Computed values

Crystal & Symmetry & System & Theory & Remark & Result & experiment \\
\hline
CdCl2-type cobalt dichloride & - & - & PBE0 & - & calculated minimum direct band gap 5.08 eV & optical gap = 3.35 eV (single crystal, charge-transfer absorption edge) \\
monazite-type calcium sulphate & P2₁/c & mobile electrons & HSE06 + spin-orbit coupling & - & highest power factor normalised by the relaxation time at 300 K 3.2 ×10¹⁰ W/(m K² s); highest power factor normalised by the relaxation time at 600 K 10 ×10¹⁰ W/(m K² s); highest power factor normalised by the relaxation time at 900 K 18 ×10¹⁰ W/(m K² s) & - \\
In2CrSnBr6 & P-1 & - & r2SCAN+U+rVV10 & - & E above hull 52 meV per atom; density 4.68 g/cc; formation energy E_f calculated with spin–orbit coupling (SOC) -0.781 eV per atom & - \\
Zr2Pd3Cu2 & C2/m & - & DFT (r2SCAN) & - & CIELAB lightness L* 75; a* 3; b* -1; chroma in the CIE L*a*b* colour space 3 & - \\
Ga₅PtV₆ & Immm & - & DFT (r2SCAN) & - & mean Bader effective charge Q_B of V 0.73 e; mean Bader effective charge Q_B of Pt -1.72 e; mean Bader effective charge Q_B of Ga -0.53 e & - \\
zircon-type TaBO₄(100) grown on hexagonal Ba₄Ta₂O₉(0001) & - & - & r2SCAN+rVV10 & - & separation work 0.27 J/m^2; shortest interatomic distance across the interface 2.88 Å; interface dipole potential step ΔV 0.87 eV & - \\
Hf₃PN₆ & Cmc2₁ & - & DFT (r2SCAN) & - & C_abs/V of a small sphere in water (400–700 nm) 6.4 μm²/μm³; C_abs/V of a small sphere in water (700–1350 nm) 10 μm²/μm³ & - \\
Al₃Ta₃B & Fd-3m & - & DFT (r2SCAN) & - & Fermi-level density of states g(E_F) in the presence of SOC 0.32 per eV per atom; cohesive energy per atom with spin-orbit coupling (SOC) 6.06 eV per atom & - \\
CaLa2Y6 & P-1 & - & DFT (r2SCAN) & - & E_form 0.04 eV per atom & - \\
ZnIr2Te4 & Fd-3m & - & r2SCAN+rVV10 & - & electron effective mass 0.46 m_e & - \\
wurtzite indium(III) arsenide & - & O-for-As substitution, in the growth limit that most favours this defect & r2SCAN+rVV10 with HSE06 band edges & - & formation energy in the +1 charge state with the Fermi level at the valence band maximum 1.20 eV; formation energy in the 0 charge state with the Fermi level at the valence band maximum 1.66 eV & - \\
BaGaTaO5 & C2/c & - & hybrid DFT (HSE06) & - & electronic dielectric constant 3.78; refractive index n 1.94; birefringence Δn 0.048; sub-gap reflectivity R 0.103; electronic contribution to the polarizability 13.3 Å³ per formula unit & - \\
Ag(001) in contact with N-terminated antiperovskite-structured Ti₃AlN(001) & - & - & r2SCAN+rVV10 & - & ideal work of separation (W_sep) 1.73 J/m^2; W_ad (capped at 2γ_metal) 1.73 J/m^2; contact angle 70.5 °; metal–substrate distance 2.33 Å & - \\
Rh2O3(II)-type indium sesquioxide & - & p-type carriers & r2SCAN + spin-orbit coupling & The undoped crystal's own electrons and holes change the coefficient by 10 μV/K or more up to 10¹⁸ per cm³ at 900 K, and the second set's often at heavier doping and lower temperature too. Those values hang on the gap, and on giving electrons and holes the same relaxation time. r2SCAN usually makes a gap too narrow. HSE06 gives these bands a gap of 2.48 eV; The holes are so heavy that they may hop rather than move in bands, which the calculation assumes & absolute Seebeck coefficient S(T = 900 K) at doping level N = 1e+18 cm⁻³ 914 μV K⁻¹; absolute Seebeck coefficient S(T = 900 K) at doping level N = 1e+19 cm⁻³ 727 μV K⁻¹; absolute Seebeck coefficient S(T = 900 K) at doping level N = 1e+20 cm⁻³ 529 μV K⁻¹; absolute Seebeck coefficient S(T = 900 K) at doping level N = 1e+21 cm⁻³ 331 μV K⁻¹ & - \\
Fm-3m CaO(100) on I-42d SiO2(001) & - & - & r2SCAN+rVV10 & - & shortest interatomic distance across the interface 1.71 Å; interface dipole potential step ΔV -4.72 eV & - \\
nickel orthoarsenate (Ni₃(AsO₄)₂) & P-1 & - & r2SCAN+U & - & net spin moment 0.00 μ_B/atom & - \\